1. LiCu2Ge (Fm-3m): LDA (VWN) mean density of states in a window of roughly ±0.2 eV centred on EF 0.232 states/eV per atom, average Fermi velocity 10.79 10⁵ m/s
2. Fe3Co2Al (P4/mmm): EAM (force field) (remark: without LO-TO splitting) highest phonon wavenumber at q = 0 (without LO–TO splitting) 295 1/cm
3. Mg-doped (10^19 cm⁻³) GaAs alloyed with 40% AlAs and grown at 650 °C with an anion share of 0.3: VASP (PBEsol with hybrid band edges) log10 hole carrier concentration (cm-3) 17.81, common logarithm of the compensating charge per cubic centimetre 18.53, chemical-potential supersaturation 0.246 eV
4. BaBeSiO4 (F-43m): r²SCAN magnetization M 0.00 μ_B/atom
5. YRu3B2 (Cmmm), Sr atom occupying an Y lattice site (Sr_{Y}), under -1.6% of biaxial strain in the (10-10) plane, 1 in 6: LDA substitution energy E_sub 1.82 eV
6. W2Al3 (I4/mmm): PET-OMat-S (machine-learned potential) frequency of the lowest Γ-point optical mode (negative values denote imaginary frequencies) 99.92 1/cm
7. Sr2Pb2GdCu3O8 (P4/mmm): r²SCAN saturation magnetization 0.00 T, energy advantage of parallel spin alignment over the best alternative arrangement -45 meV per magnetic atom
8. SrGaSiH (P3m1): LDA atomic volume 17.4 Å³ per atom; vs experimental value: volume = 19.00 Å³/atom (diffraction)
9. BaPdIn2 (Cmcm): r²SCAN bandwidth of hyperbolic dispersion 0.00 eV, C*ab 0.00, CIE L* 76, a* (redness/greenness) 0.00, yellowness (b*) 0.00, minimum plasma energy over polarizations 3.69 eV
10. NbSiSe4I4 (P-1): r²SCAN+rVV10 formation energy per atom -0.47 eV per atom
11. ordered CsSn0.5Ge0.5Br3 (P2_1/m): r²SCAN+rVV10 mass per unit volume 4.15 g/cm³, formation energy with respect to competing phases 35 meV atom⁻¹, cohesive energy 3.08 eV per atom
12. MgTaN2 (R-3m): r²SCAN formation energy per atom -1.25 eV per atom